First-principles data

| Crystal | Symmetry | Case | experiment | Method | Result |
|---|---|---|---|---|---|
| CuAl2Se3S | P1 | - | - | r²SCAN | K_0 40 GPa |
| LiRuGa2 | Fm-3m | - | - | r²SCAN | volumetric mass density 7.61 g/cm^3; E_coh 3.74 eV/atom; density of states at the Fermi level 0.387 per eV per atom |
| ZrS (zirconium monosulfide) | P4/nmm | uniaxially strained by +2% along [100] | unstrained ZrS (P4/nmm): volume 19.88 Å³/atom (diffraction) | PBEsol | atomic volume 17 A^3/atom |
| La5Mg3 | P4/mmm | - | - | r²SCAN | atomic volume 33 A^3/atom |